Within SCAN+rVV10, CrB-type vanadium monoboride (uniaxial [100] strain of -1.5%) is found to have a near-Fermi-level density of states (DOS, window half-width ≈ 0.2 eV) of 0.282 states/eV per atom, an average Fermi velocity of 4.286 10⁵ m/s, a strain energy Es of 3.491 meV per atom and a σ_uniaxial (tensile > 0) of -7.727 GPa.
CdHg3S3Te (R3m, No. 160) was studied in Stillinger-Weber (force field), where its cell volume per atom equals 27 Å³ per atom.
the (100) layered perovskite calcium pyroniobate surface (P21, No. 4) (terminated by O over Nb, O and NbO) was studied in r²SCAN, where its perpendicular relaxation of the outermost oxygen atoms away from the slab's central plane equals 0.48 Å.
Within r²SCAN, Ho2InGe2 (P4/mbm, No. 127) is found to have an unscreened free-carrier plasma energy ħω_p of 3.70 eV, a smallest eigenvalue of the unscreened plasma frequency tensor of 3.57 eV, a ħω of the lowest plasmon of 14.54 eV, a −ε1/ε2 at 633 nm of 0.05, a solar absorptance at zero transmittance of 44 % and a visible light transmittance of a 10 nm film of 22 %.
Within r²SCAN, NaMn2GaSe4 (Pmn21, No. 31) is found to have a Neel temperature of 143 K, a mean-field transition temperature TMF of 250 K, a ΘCW of -278 K, a magnon bandwidth of 27 meV, a maximum spin-wave velocity of 13 km s⁻¹ and a smallest spin wave velocity of 4.0 km s⁻¹.
B2 NiGa (Pm-3m) was studied in r²SCAN, where its square root of the per-axis mean-square displacement (MSD) of Ni at 0 K equals 0.049 Å and its square root of the per-axis mean-square displacement (MSD) of Ga at 0 K equals 0.041 Å.
Within PET-OMAD-S (machine-learned potential), CsRb2ReO4 (I-4) (-3.6% uniaxial strain along [110]) is found to have a strain energy Es of 2.506 meV per atom and a σ_uniaxial (tensile > 0) of -1.135 GPa.
An In_W center in tungstenite (tungsten disulfide) (P63/mmc, No. 194) (under the most favorable growth conditions for the defect) was studied in r2SCAN+rVV10 with HSE06 band edges (remark: further charges may be stable), where its E_form at the VBM (q = +1) equals 4.48 eV, its E_form at the VBM (q = 0) equals 4.22 eV and its E_form at the VBM (q = -1) equals 4.66 eV.
Sc4GaBiN (Cmcm, No. 63) was studied in r²SCAN, where its Fermi-level DOS including spin-orbit effects equals 0.56 per eV per atom.
Within GAM, a neutral Cd interstitial in CdSn5Te6 (C2/m) (36-atom cell, from the pure elements) (remark: doubtful: it includes the strain energy of another functional's geometry) is found to have an E_f of 2.2 eV.
Measurements on HfO2 (P21/c) find a shear modulus of 109.2 GPa (powder, sonic resonance at room temperature). Measurements on HfO2 (PbCl2 type, Pnma) find a bulk modulus of 340 GPa. Measurements on HfO2 (monoclinic, P21/c) find a Young's modulus of 240 GPa (298 K). HfO2 (Pca21) was studied in HSE, where its bulk modulus calculated with the HSE06 hybrid functional equals 222 GPa, its HSE06 shear modulus G equals 120 GPa and its HSE06 Young's modulus equals 305 GPa.
Within r2SCAN+rVV10, C11H6Cl2FN (P-1, No. 2) is found to have a mn* at 5° to the bc-plane normal of 2.9 m_0, an effective electron mass at 7° to the [011] direction of 4.9 m_0 and an effective electron mass at 13° to the [01−1] direction of 11 m_0.
Within r2SCAN, with independent particles, Fe6CoAl (P4/mmm) is found to have an imaginary refractive index k of the film at 365 nm of 2.96 and a thin-film refractive index (n) at λ = 365 nm of 2.30.
Within r2SCAN+rVV10, tin(IV) fluoride (Cmmm, No. 65) is found to have a me* along c of 0.47 m_0, a b-axis electron effective mass of 0.50 m_0 and an electron effective mass along a of 0.68 m_0.
Within HSE, the (110) Li2MgIn surface (Fm-3m, No. 225) (slab thickness = 9.4 Å) (remark: doubtful: it includes the strain energy of another functional's geometry) is found to have a surface energy per unit area of 0.7 J/m².
Within PET-MAD-S 1.6 (machine-learned potential), CaTcF6 (R-3, No. 148) is found to have a Debye temperature from elastic wave velocities of 350.6 K.
K2NaUTe4 (P2/m, No. 10) was studied in r2SCAN+rVV10, where its maximum spin moment within an atomic sphere equals 1.72 μB.
Within r²SCAN, ZnPt(CN)4 (P42/mcm) is found to have an αe of 3.71, an electron polaron binding energy of 141 meV and a ⟨ħω_LO⟩ of 36 meV.
Mg7Ag2 (P-3m1, No. 164) was studied in r²SCAN, where its net magnetization equals 0.0 Bohr magnetons per atom.
AgScP2S6 (P-31c) was studied in r2SCAN+rVV10 with HSE06 band edges, where its p-type pinning energy E_pin(p) − E_VBM equals 0.26 eV and its EC − EF at the n-type dopability limit equals 1.09 eV.
InB5O8(OH)2 (C2, No. 5) was studied in r²SCAN, where its pressure derivative of the band gap equals 68.9 meV/GPa, its theoretical volumetric deformation potential of the energy gap equals -13.5 eV, its theoretical rate of change of the minimum vertical gap with the natural logarithm of volume equals -13.2 eV and its bulk modulus (K) equals 196 GPa.
RbCN5O2 (Cc) was studied in LDA (remark: doubtful: it includes the strain energy of another functional's geometry), where its E_f equals -0.6 eV per atom.
Within r²SCAN, Hf2Co3Ru (P63/mmc) is found to have a Fermi-level DOS including spin-orbit effects of 0.71 per eV per atom and an E_coh with spin-orbit coupling of 5.66 eV per atom.
Within r²SCAN, V3W3Al (P-1, No. 2) is found to have a cell volume per atom of 15 Å³ per atom.
the (010) Ga2AlAs3 surface (Cc, No. 9) (slab thickness = 6.9 Å) was studied in HLE16, where its surface electron affinity equals 4.6 eV.
Within rVV10, bütschliite K2Ca(CO3)2 is found to have an E_f of -2.2 eV per atom.
Within r²SCAN, Pd2AlCu (Pmma, No. 51) ((4+4) SL) is found to have a cell volume per atom of 14 Å³ per atom.
Within r2SCAN+rVV10, AuSn3Se4 (I4/mmm, No. 139) is found to have a mean ε2 over 800–2500 nm (interband only, no Drude term) of 20.
Within HSE, Cd2Mg2SeTe3 (P3m1, No. 156) is found to have an E_f of -0.9 eV per atom.
Nb2SbO7F (Cmmm, No. 65) was studied in r²SCAN, where its cell volume per atom equals 12 Å³ per atom.
Within r²SCAN, NbFeRuGa (F-43m, No. 216) is found to have a net magnetization of 0.0 Bohr magnetons per atom.
Within r²SCAN, Ba2ScO3 (Immm, No. 71) (uniaxial [001] strain of +0.75%) is found to have a wavenumber of the lowest-lying optical phonon at the Brillouin zone centre (negative if imaginary) of 83.48 1/cm.